formula, symmetry, system, experiment, functional, remark, result
ordered KTe0.5Se1.5, P21/c, -, -, "r2SCAN+rVV10, harmonic", -, "maximum phonon wavenumber at the r2SCAN level 243 cm⁻¹; S_vib(298 K, r2SCAN) 135.6 J/(mol K); largest imaginary phonon frequency (r2SCAN, given as negative, 0 if none) 0 cm⁻¹; mean vibration frequency of tellurium atoms with the r²SCAN meta-GGA 124 cm⁻¹; r²SCAN average force constant of tellurium 177 N/m"
La2Pd3CuGa4, P-4m2, -, -, r2SCAN, -, hull distance 13 meV/atom; cohesion energy 4.31 eV atom⁻¹; DOS at E_F 0.63 per eV per atom; bare Sommerfeld coefficient 15.0 mJ/(mol K²); D_calc 8.06 g/cm^3
LaMgAg4Zn2, R-3m, -, -, r2SCAN, -, hull distance 99 meV/atom; cohesion energy 2.66 eV atom⁻¹; DOS at E_F 0.56 per eV per atom; bare Sommerfeld coefficient 10.56 mJ/(mol K²); D_calc 7.59 g/cm^3
ordered Mo0.5W0.5S3, C2/m, -, -, PBEsol+DMFT, -, Sommerfeld coefficient γ 6.864 mJ/(mol K²)
ScAgTe2, P-421m, -, -, r2SCAN, -, absolute entropy at 298.15 K 176.48 J/(mol K)
ordered AlAs0.5Sb0.5, P3m1, -, -, PBEsol, -, lowest ω_opt(Γ) (< 0 if imaginary) 51.97 cm⁻¹; directionally averaged linear coefficient of thermal expansion (CTE) at 300 K 3.558 ×10⁻⁶ K⁻¹; linear thermal expansion coefficient perpendicular to the c axis at 300 K 3.922 ×10⁻⁶ K⁻¹; linear thermal expansion coefficient parallel to the c axis at 300 K 2.830 ×10⁻⁶ K⁻¹; Grüneisen constant γ at 300 K 0.450; C_p at 300 K 45.08 J/(mol K)
TaNi7, I4/mmm, -, -, PBEsol+DMFT, -, Sommerfeld coefficient γ 22.368 mJ/(mol K²)
Ni5Zn, P-62m, -, -, r2SCAN, -, hull distance 52 meV/atom; cohesion energy 4.16 eV atom⁻¹; DOS at E_F 1.34 per eV per atom; bare Sommerfeld coefficient 18.96 mJ/(mol K²); D_calc 9.15 g/cm^3
Nb2Pt, I4/mcm, -, -, PBEsol+DMFT, -, Sommerfeld coefficient γ 7.542 mJ/(mol K²)
LaYAl2, Imm2, -, -, r2SCAN, -, hull distance 83 meV/atom; cohesion energy 4.20 eV atom⁻¹; DOS at E_F 0.46 per eV per atom; bare Sommerfeld coefficient 4.36 mJ/(mol K²); D_calc 4.55 g/cm^3
Ni3Se, Cmcm, on the lattice of Pd3Se, -, PBEsol+DMFT, -, Sommerfeld coefficient γ 125.08 mJ/(mol K²)
"melt-quenched amorphous Se-Ge-Si (37 at.% Ge and 18 at.% Si, balance Se)", -, -, -, r2SCAN+rVV10, a learned potential made the glass, S_vib(300 K) 4.27 k_B per atom; zero-point energy per atom 34.2 meV/atom
In2Ga2Ge, P4/mbm, -, -, r2SCAN, -, hull distance 168 meV/atom; cohesion energy 2.70 eV atom⁻¹; DOS at E_F 0.37 per eV per atom; bare Sommerfeld coefficient 4.35 mJ/(mol K²); D_calc 6.54 g/cm^3
Al2Ta6O11, P-3m1, -, -, "r2SCAN, harmonic", -, "edge wavenumber ratio ν_high/ν_low for the first gap in the r2SCAN lattice vibration spectrum (1 in the absence of a gap) 1.03; ZPVE (r²SCAN) 71.4 meV/atom; S_vib(298 K, r2SCAN) 331 J/(mol K)"
KNi2Se2, I4/mmm, at 4 GPa, "KNi2Se2 (I4/mmm): Sommerfeld coefficient = 44 mJ/(mol K²) (with a mass enhanced only at low temperatures, from 2 to 10 K, by heat capacity, on a powder)", PBEsol+DMFT, -, Sommerfeld coefficient γ 16.220 mJ/(mol K²)
MgB2C6, P21/c, -, -, "r2SCAN, harmonic, at constant volume", -, harmonic vibrational heat capacity at 298 K calculated with r2SCAN 95.4 J/(mol K)
VGaO2, -, "film with its surfaces parallel to the (11-20) planes, about 8 Å thick (on the ordered crystal's own axes)", -, PBEsol+DMFT, -, Sommerfeld coefficient γ 3.744 mJ/(mol K²)
La3Co3Sb, P63/m, -, -, PBEsol+DMFT, -, Sommerfeld coefficient γ 34.678 mJ/(mol K²)
melt-quenched amorphous aluminum silicon oxide (Si/(Al+Si) = 0.31), -, -, -, r2SCAN+rVV10, a learned potential made the glass, S_vib(300 K) 1.62 k_B per atom; zero-point energy per atom 95.5 meV/atom
"a-Mo-Ta (41 at.% Ta, balance Mo)", -, -, -, r2SCAN, a learned potential made the glass, S_vib(300 K) 4.38 k_B per atom; zero-point energy per atom 27.6 meV/atom
ScPdSi, Pnma, -, -, PBEsol, -, lowest ω_opt(Γ) (< 0 if imaginary) 79.28 cm⁻¹; directionally averaged linear coefficient of thermal expansion (CTE) at 300 K 11.43 ×10⁻⁶ K⁻¹; Grüneisen constant γ at 300 K 1.952; C_p at 300 K 70.92 J/(mol K); absolute entropy at 298.15 K 87.15 J/(mol K)
BaIrGe3, I4mm, -, -, r2SCAN, -, hull distance 0.0 meV/atom; cohesion energy 4.72 eV atom⁻¹; DOS at E_F 0.34 per eV per atom; bare Sommerfeld coefficient 3.95 mJ/(mol K²); D_calc 8.53 g/cm^3; E_form (SOC) -0.556 eV atom⁻¹
ScIrCoIn(110) surface, F-43m, 8.9 Å film, -, PBEsol+DMFT, -, Sommerfeld coefficient γ 14.012 mJ/(mol K²)
Co13Pt3, P-6m2, -, -, r2SCAN, -, vibrational entropy at 50 K 42 J/(mol K); vibrational entropy at 100 K 157 J/(mol K); vibrational entropy at 200 K 366 J/(mol K); vibrational entropy at 298 K 510 J/(mol K); vibrational entropy at 600 K 779 J/(mol K); vibrational entropy at 1000 K 981 J/(mol K)
Ba8Rh2Ag, C2/m, -, -, r2SCAN, -, hull distance 94 meV/atom; cohesion energy 2.86 eV atom⁻¹; DOS at E_F 0.70 per eV per atom; bare Sommerfeld coefficient 18.0 mJ/(mol K²); D_calc 4.66 g/cm^3
Fe7Ge, I4/mmm, -, -, r2SCAN, -, hull distance 66 meV/atom; cohesion energy 4.55 eV atom⁻¹; DOS at E_F 0.50 per eV per atom; bare Sommerfeld coefficient 9.36 mJ/(mol K²); D_calc 7.93 g/cm^3
ScSe3, Cmcm, -, -, r2SCAN+rVV10, -, C_V at 50 K 32.0 J/(mol K); C_V at 100 K 69.2 J/(mol K); C_V at 200 K 90.4 J/(mol K); C_V at 298 K 95.2 J/(mol K); C_V at 600 K 98.8 J/(mol K); C_V at 1000 K 99.2 J/(mol K)
Zr3O2, R-3c, -, -, r2SCAN, -, hull distance 64 meV/atom; cohesion energy 6.84 eV atom⁻¹; DOS at E_F 0.16 per eV per atom; bare Sommerfeld coefficient 1.90 mJ/(mol K²); D_calc 7.06 g/cm^3
Ca2RhAgN, P4/mmm, -, -, PBEsol+DMFT, -, Sommerfeld coefficient γ 4.905 mJ/(mol K²)
TaNb2Ge6, C222, -, -, PBEsol+DMFT, -, Sommerfeld coefficient γ 10.998 mJ/(mol K²)
Ba2LaAl2As4, C2/m, -, -, r2SCAN+rVV10, -, hull distance 81 meV/atom; cohesion energy 4.32 eV atom⁻¹; DOS at E_F 0.42 per eV per atom; bare Sommerfeld coefficient 8.91 mJ/(mol K²); D_calc 5.14 g/cm^3
Ag4RuO5, P-1, -, -, "PET-OMat, harmonic, at constant volume, on a structure that the potential relaxed and DFT didn't", -, harmonic phonon heat capacity at 298 K calculated with a machine-learned potential 214 J/(mol K)